Simulation summary

CeCo2Ga8 (Pbam) by r²SCAN => volume per atom 16.0 Å³/atom
spinel ZnSc2S4 by r2SCAN+rVV10 => ρ 3.29 g/cm3, cohesive energy per atom 5.06 eV/atom
orthorhombic Ba2SmInS5 (#36) by r2SCAN+rVV10 => VB1–VB2 splitting 0.00 eV
β-gallium sesquioxide by revPBE+D3 => elastic stiffness coefficient c33 312 GPa, elastic stiffness coefficient c44 49.0 GPa, elastic stiffness coefficient c66 89.8 GPa
cubic Ba4S (#221) by r2SCAN+rVV10 => average net Bader charge per Ba atom 0.46 e, average net Bader charge per S atom -1.56 e
orthorhombic ZrTa3Ni2 (#42) by r²SCAN => DOS(EF) (with SOC) 0.93 per eV per atom, cohesive energy with SOC 6.44 eV/atom
monoclinic Mo3Al2Ge4 (#5) by r²SCAN => C11 338 GPa, C12 77.8 GPa, C13 94.0 GPa, C22 335 GPa, C23 95.5 GPa, C33 400 GPa
trigonal Ti9O2N4 (#165) by r²SCAN => volume per atom 11.1 Å³/atom
trigonal dibarium nitride (#164) by r2SCAN+rVV10 => reflectance at 450 nm 30 %, reflectance at 550 nm 27 %, reflectance at 633 nm 25 %, reflectance at 650 nm 25 %
monoclinic Zn2BN2Cl (#15) by PBEsol0 => lowest q = 0 optical phonon frequency ν_opt (minus sign if imaginary) 68.99 cm-1
monoclinic Ag2CdSiTeS3 (#8) by r²SCAN => average net Bader charge per Ag atom 0.38 e, average net Bader charge per Cd atom 0.87 e, average net Bader charge per Si atom 2.26 e, average net Bader charge per Te atom -0.51 e, average net Bader charge per S atom -1.13 e
hexagonal SrCuSb (#187) by r2SCAN+rVV10 => reflectance at 450 nm 40 %, reflectance at 550 nm 51 %, reflectance at 633 nm 44 %, reflectance at 650 nm 43 %
TbBi (Pm-3m) by r2SCAN+rVV10 => volume per atom 28.9 Å³/atom; vs measured: TbBi (Fm-3m): volume 30.96 Å³/atom (diffraction)
tetragonal NdMnO4 (#141) by r2SCAN+U => B0 125 GPa
tetragonal Ca2Ag2SeTeF2 (#99) by PET-MAD-S 1.6 (machine-learned potential) => lowest q = 0 optical phonon frequency ν_opt (minus sign if imaginary) 49.77 cm-1
orthorhombic HfZrIr4Ga2 (#65) by HSE => B0 236 GPa